compound; space group; case; theory; remark; result; experiment
Co2Sn3; P-3m1; -; GGA-PBEsol; -; density of states within about 0.2 eV of the Fermi level 0.511 states/eV per atom; -
Sr2Cr3As2O2; I-4m2; -3% biaxial strain in the (001) plane, other dimensions held; HSEsol; -; "density of states within about 0.2 eV of the Fermi level 0.209 states/eV per atom; spin polarisation near the Fermi level 12.86 %; largest spin moment on one atom 3.503 μB; energy relative to the unstrained cell 26.21 meV/atom; mean in-plane stress, positive in tension -9.235 GPa"; unstrained Sr2Cr3As2O2 (I4/mmm): ordered moment = 3.34 μB (for Cr, neutron powder diffraction)
HfNb₂Si₂; P4/mbm; (100) face, 13.6 Å thick film; HSE; -; density of states within about 0.2 eV of the Fermi level 0.464 states/eV per atom; -
Ti₃AuN; Pm-3m; -; r2SCAN+SOC; -; "density of states within about 0.2 eV of the Fermi level 0.722 states/eV per atom; largest spin moment on one atom 0.302 μB; largest orbital moment on one atom, in size 0.012 μB"; -
MnPt₂Al; Cmmm; -; GGA-PBEsol; not the ground state; "density of states within about 0.2 eV of the Fermi level 0.427 states/eV per atom; mean Fermi velocity 4.517 10⁵ m/s; spin polarisation near the Fermi level -14.37 %; shear modulus (Hill average) 85.99 GPa; Young's modulus (Hill average) 225.1 GPa; largest spin moment on one atom 3.613 μB"; -
Zr₃Nb₃N₄; R32; -; optB88-vdW; -; density of states within about 0.2 eV of the Fermi level 0.526 states/eV per atom; -
V2CuS4; Imm2; at 5 GPa; WC; -; density of states within about 0.2 eV of the Fermi level 0.645 states/eV per atom; -
Ce2O2S; P-3m1; +3% biaxial strain in the (0001) plane; GGA-PBEsol; doubtful; density of states within about 0.2 eV of the Fermi level 2.671 states/eV per atom; -
TaRh2Ru; P4/mmm; on the lattice of TaRh2Ni; optB88-vdW; -; "density of states within about 0.2 eV of the Fermi level 0.782 states/eV per atom; mean Fermi velocity 4.801 10⁵ m/s"; -
HfCrSi; Pnma; (001) face, 11.7 Å thick film; vdW-DF2; -; density of states within about 0.2 eV of the Fermi level 0.733 states/eV per atom; -
Ni5Al3; Cmmm; +2% biaxial strain in the (100) plane, other dimensions held; LDA; -; "density of states within about 0.2 eV of the Fermi level 0.505 states/eV per atom; energy relative to the unstrained cell 10.94 meV/atom; mean in-plane stress, positive in tension 7.612 GPa"; -
B2 rhodium aluminide; Pm-3m; biaxial ε∥ = -1%, (110) plane; HSE; -; "density of states within about 0.2 eV of the Fermi level 0.166 states/eV per atom; mean Fermi velocity 8.454 10⁵ m/s"; -
Cu4S3O; I-42m; -; MS1; -; density of states within about 0.2 eV of the Fermi level 0.427 states/eV per atom; -
Rh₃AgCu₂Al₂; Pmmm; -; r2SCAN+rVV10; -; density of states within about 0.2 eV of the Fermi level 0.374 states/eV per atom; -
Al3Y3AgCuZn; P-6; on the lattice of Mg3Y3AgCuZn; GGA-PBEsol; -; density of states within about 0.2 eV of the Fermi level 0.532 states/eV per atom; -
A15 trivanadium silicide; -; +1% uniaxial strain parallel to [110]; r²SCAN; -; "density of states within about 0.2 eV of the Fermi level 1.405 states/eV per atom; energy relative to the unstrained cell 0.132 meV/atom; uniaxial stress, positive in tension 1.562 GPa"; -
Y₄ScAu₅; P4/mmm; -; r²SCAN; -; density of states within about 0.2 eV of the Fermi level 0.556 states/eV per atom; -
W₂Nb₂CN₃; Amm2; fixed Ta₂Nb₂CN₃ cell; HSE; -; density of states within about 0.2 eV of the Fermi level 0.207 states/eV per atom; -
NbBTe; R-3m; -; optB86b-vdW; -; density of states within about 0.2 eV of the Fermi level 0.183 states/eV per atom; -
Fe4Ir; I4/m; +3% uniaxial strain along [110], other dimensions held; HSE; -; "density of states within about 0.2 eV of the Fermi level 0.359 states/eV per atom; spin polarisation near the Fermi level -36.44 %; largest spin moment on one atom 3.248 μB; energy relative to the unstrained cell 8.666 meV/atom; uniaxial stress, positive in tension 6.968 GPa"; -
WTiS₂Se₂; P3m1; fixed WZrS₂Se₂ cell; LAK; -; density of states within about 0.2 eV of the Fermi level 0.411 states/eV per atom; -
Zr₄MnRh₃; P4/mmm; (110) face, 6.8 Å thick film; r²SCAN; doubtful; density of states within about 0.2 eV of the Fermi level 0.719 states/eV per atom; -
Ta5Pt; C2/m; +1.5% biaxial strain in the (100) plane; HSE; -; "density of states within about 0.2 eV of the Fermi level 0.519 states/eV per atom; energy relative to the unstrained cell 7.211 meV/atom; mean in-plane stress, positive in tension 4.290 GPa"; -
CrRh₂; Immm; fixed MoRh₂ cell; LDA; -; "density of states within about 0.2 eV of the Fermi level 1.463 states/eV per atom; mean Fermi velocity 2.927 10⁵ m/s; largest spin moment on one atom 0.000 μB"; -
FeCoPt; P63/mmc; at 1.5 GPa; r²SCAN; -; "density of states within about 0.2 eV of the Fermi level 0.295 states/eV per atom; spin polarisation near the Fermi level -10.26 %; largest spin moment on one atom 3.084 μB"; -
L10 CoPt; P4/mmm; +1% uniaxial strain along [001]; HSE; -; "density of states within about 0.2 eV of the Fermi level 0.423 states/eV per atom; spin polarisation near the Fermi level -45.59 %; largest spin moment on one atom 2.355 μB"; CoPt (P4/mmm): ordered moment = 1.7 μB (for Co, on a powder)
Pt₂FePd; Imm2; -; r²SCAN; -; "density of states within about 0.2 eV of the Fermi level 0.758 states/eV per atom; mean Fermi velocity 4.114 10⁵ m/s; spin polarisation near the Fermi level -46.31 %; largest spin moment on one atom 3.385 μB"; -
CoCu; R-3m; (11-20) face, 5.0 Å thick film; GGA-PBEsol; -; "density of states within about 0.2 eV of the Fermi level 0.803 states/eV per atom; largest spin moment on one atom 1.842 μB"; -
FeCo4In5; P4/mmm; +1.6% uniaxial strain along [110]; r²SCAN; -; "density of states within about 0.2 eV of the Fermi level 0.523 states/eV per atom; spin polarisation near the Fermi level -26.59 %; largest spin moment on one atom 2.661 μB"; -
Nb10Ge7; P-31m; (11-20) surface, 7.8 Å film; HSE12s; -; density of states within about 0.2 eV of the Fermi level 0.447 states/eV per atom; -
dinickel silicide (Ni₂Si); P6₃/mmc; fixed Pt₂Si cell; WC; -; "density of states within about 0.2 eV of the Fermi level 0.670 states/eV per atom; largest spin moment on one atom 0.000 μB"; -
TaNbCN; R-3m; +3.6% uniaxial strain parallel to [0001]; r²SCAN; -; "density of states within about 0.2 eV of the Fermi level 0.266 states/eV per atom; energy relative to the unstrained cell 17.64 meV/atom; uniaxial stress, positive in tension 14.39 GPa"; -